Lu2O3 (Ia-3): theory against experiment

Heat capacity at 300 K: calculated: DFT (r2SCAN) 102 J/(K mol Lu2O3) | measured: 102.1 J/(mol K) (heat capacity, Mn2O3 type, 293 K)
Thermal expansion at 300 K: calculated: DFT (r2SCAN) 6.2 10⁻⁶/K | measured: 7.8 10⁻⁶/K (293 to 1273 K); 6.8 10⁻⁶/K (bixbyite, single crystal)
Static dielectric constant: calculated: DFT (r2SCAN) 12.6; r2SCANh 12.1 | measured: 12.5 (cubic, bulk value); 12.9 (polycrystal, 298 K)
Bulk modulus: calculated: DFT (PBE) 148 GPa; BLYP 142 GPa; PET-OMat, Reuss's bound at 300 K, on a structure that the potential relaxed and DFT didn't 149 GPa; r2SCAN+D3 166 GPa; hybrid DFT (HSE06) 159 GPa; r2SCAN0 169 GPa; vdW-DF2 140 GPa; PBE0 160 GPa; HSE06+D3 167 GPa; DFT (r2SCAN) 163 GPa; PBE+D3 154 GPa; revPBE 140 GPa; DFT (LDA) 174 GPa; DFT (PBEsol) 161 GPa | measured: 144 GPa (powder, equation of state); 161 GPa (powder, sonic resonance)
Density: calculated: r2SCAN+rVV10 9.6 g/cm³; DFT (PBEsol) 9.632 g/cm³; DFT (r2SCAN) 9.51 g/cm³; hybrid DFT (HSE06) 9.42 g/cm³; DFT (PBE) 9.213 g/cm³; SCAN 9.52 g/cm³; r2SCANh 9.52 g/cm³ | measured: 9.426 g/cm³ (bixbyite)
Longitudinal speed of sound: calculated: DFT (r2SCAN) 5.26 km/s | measured: 5.073 km/s (Mn2O3 type, polycrystal, 293 K, 96% dense, resonance)
Band gap: calculated: vdW-DF3-opt2 3.54 eV; PBE0 6.03 eV; hybrid DFT (HSE06) 5.36 eV; vdW-DF2 3.47 eV; DD-RSH-CAM with spin-orbit coupling 6.79 eV; DFT (PBE) 3.52 eV; BLYP 3.66 eV; r2SCAN+D4 4.11 eV; RPBE 3.66 eV; B3LYP 5.63 eV; GW (G₀W₀@r2SCAN) 5.90 eV; DFT (LDA) 3.57 eV; DFT (PBEsol) 3.52 eV; DFT (r2SCAN) 4.10 eV | measured: 5.5 eV; 5.8 eV (cubic); 5.79 eV (optical spectra)
Formation energy: calculated: DFT (LDA) -3.898 eV/atom; revPBE -3.364 eV/atom; DFT (r2SCAN) -3.86 eV/atom; PBE+D3 -3.597 eV/atom; PBE0 -3.694 eV/atom; r2SCAN+D4 -3.912 eV/atom; DFT (PBE) -3.538 eV/atom; vdW-DF3-opt2 -3.746 eV/atom; SCAN -3.844 eV/atom; DFT (PBEsol) -3.613 eV/atom; hybrid DFT (HSE06) -3.677 eV/atom; optB88-vdW -3.828 eV/atom; HSEsol -3.777 eV/atom; MS2 -3.583 eV/atom | measured: -1896 kJ/mol, or -3.9301 eV/atom (formation enthalpy, 298 K); -1878.2 kJ/mol, or -3.8932 eV/atom (formation enthalpy, cubic, 298 K); -1878 kJ/mol, or -3.893 eV/atom (formation enthalpy, powder, 298 K, combustion calorimetry)
Grüneisen parameter at 300 K: calculated: DFT (r2SCAN) 1.24 | measured: 1.062 (Mn2O3 type, polycrystal, 293 K, 96% dense)
Poisson's ratio: calculated: DFT (r2SCAN) 0.3; DFT (PBEsol) 0.305; BEEF-vdW 0.295; r2SCAN0 0.299; revPBE+D3 0.303; AM05 0.299; PBE0 0.297; B3LYP 0.291; DFT (PBE) 0.297; vdW-DF-cx 0.312; rVV10 0.304; RPBE 0.29; DFT (LDA) 0.31; hybrid DFT (HSE06) 0.296 | measured: 0.287 (293 K); 0.3 (ceramic)